| Crystal | Symmetry | Method | Remark | Result | lab value |
|---|---|---|---|---|---|
| chalcopyrite MgGeAs2 | - | HSE06+D3 | - | computed direct band gap 1.78 eV; computed E_gap with SO coupling 1.72 eV; mass per unit volume 4.33 g/cm^3; ΔE vs. competing phases 33 meV atom⁻¹ | - |
| Ba2FeReO6 | I4/mmm | hybrid DFT (HSE06) | - | computed direct band gap 1.13 eV | - |
| Tm2CdS4 | Fd-3m | PBE0 | 4f levels left out | computed direct band gap 2.82 eV | optical gap = 2.4 eV (spinel, approximate, optical absorption) |
| BaSr2Re2O9 | R-3m | hybrid DFT (HSE06) | - | computed direct band gap 0.20 eV | - |
| BaAg2Te2 | Pnma | hybrid DFT (HSE06) | - | computed direct band gap 1.45 eV; computed E_gap with SO coupling 1.28 eV | - |
| C14H10O2 | P-1 | hybrid DFT (HSE06) | - | computed direct band gap 2.90 eV; computed E_gap with SO coupling 2.83 eV | - |
| C22H20N4O6 | P-1 | hybrid DFT (HSE06) | - | computed direct band gap 3.42 eV; computed E_gap with SO coupling 3.30 eV | - |
| ZnF2 | Pbcn | GW (G0W0@r2SCAN) | - | computed direct band gap 8.13 eV; quasiparticle weight at the valence band maximum 0.81; QP weight at the CBM 0.87; computed E_gap with SO coupling 8.12 eV; computed smallest same-k valence-to-conduction gap with SOC 8.12 eV | ZnF2 (P42/mnm): band gap = 7.0 eV |
| Ac2BrF5 | Immm | hybrid DFT (HSE06) | - | computed direct band gap 6.72 eV; computed E_gap with SO coupling 6.60 eV; computed smallest same-k valence-to-conduction gap with SOC 6.60 eV | - |
| KEuGeS4 | P21 | HSE06+D3 | - | computed direct band gap 1.01 eV | band gap = 1.71 eV (monoclinic) |
| Sr2Co2O5 | C2 | hybrid DFT (HSE06) | - | computed direct band gap 3.58 eV | - |
| double perovskite Ba2MgWO6 | - | hybrid DFT (HSE06) | - | computed direct band gap 4.47 eV | - |
| C12H19NO3 | P1 | hybrid DFT (HSE06) | - | computed direct band gap 5.52 eV; computed E_gap with SO coupling 5.49 eV | - |
| PrNiSbO6 | P312 | DFT (r2SCAN) | 4f levels left out | computed direct band gap 1.66 eV | - |
| TlIn2F7 | Cmmm | hybrid DFT (HSE06) | - | computed direct band gap 5.50 eV; computed E_gap with SO coupling 5.12 eV | - |
| Rb2CaYbSb2 | P-4m2 | hybrid DFT (HSE06) | - | computed direct band gap 1.97 eV; computed E_gap with SO coupling 1.37 eV; computed smallest same-k valence-to-conduction gap with SOC 1.39 eV | - |
| Cs2Pd(SeO3)2 | C2/m | hybrid DFT (HSE06) | - | computed direct band gap 3.39 eV; computed E_gap with SO coupling 3.38 eV | - |
| Pb2FeRuO6 | I4mm | hybrid DFT (HSE06) | - | computed direct band gap 2.45 eV; mass per unit volume 8.51 g/cm^3 | - |
| Ba2MgUS6 | P21/c | r2SCAN+rVV10 | - | computed direct band gap 1.04 eV; computed E_gap with SO coupling 0.87 eV | - |
| LiBO2 | Pnma | hybrid DFT (HSE06) | - | computed direct band gap 7.11 eV | LiBO2 (P21/c): optical gap = 7.56 eV (vacuum-UV transmission cutoff) |
| NaInCl3 | P-31m | hybrid DFT (HSE06) | - | computed direct band gap 3.99 eV; computed E_gap with SO coupling 3.99 eV | - |
| C24H32Br2N4O6 | P-1 | hybrid DFT (HSE06) | - | computed direct band gap 4.22 eV; computed E_gap with SO coupling 4.22 eV | - |
| K3TbCl6 | P21/c | hybrid DFT (HSE06) | 4f levels left out | computed direct band gap 6.94 eV | - |
| Li6ZnGeSi2Te2Se8 | P21 | hybrid DFT (HSE06) | - | computed direct band gap 2.75 eV; computed E_gap with SO coupling 2.46 eV | - |
| Cs3BaPb2Cl9 | P-3m1 | r2SCAN+rVV10 | - | computed direct band gap 3.71 eV; computed E_gap with SO coupling 2.73 eV | - |
| Pu3TeCl7 | P3m1 | hybrid DFT (HSE06) | - | computed direct band gap 2.78 eV | - |
| CuGe2O5 | Pmma | hybrid DFT (HSE06) | - | computed direct band gap 4.28 eV; mass per unit volume 4.35 g/cm^3; ΔE vs. competing phases 28 meV atom⁻¹ | - |
| Ca3MoO6 | R-3 | r2SCANh | - | computed direct band gap 3.84 eV; computed E_gap with SO coupling 3.83 eV; mass per unit volume 3.78 g/cm^3; ΔE vs. competing phases 2 meV atom⁻¹ | - |
| orthorhombic ErP5O14 | - | hybrid DFT (HSE06) | 4f levels left out | computed direct band gap 7.66 eV | - |
| C7H13CoN12 | P-1 | hybrid DFT (HSE06) | - | computed direct band gap 3.61 eV; computed E_gap with SO coupling 3.60 eV | - |
| GaSbO4 | Cmmm | hybrid DFT (HSE06) | - | computed direct band gap 3.05 eV | - |
| SrAl2(P2O7)2 | P-1 | GW (G0W0@r2SCAN) | - | computed direct band gap 9.00 eV; quasiparticle weight at the valence band maximum 0.82; QP weight at the CBM 0.88; computed E_gap with SO coupling 8.97 eV; computed smallest same-k valence-to-conduction gap with SOC 9.00 eV | - |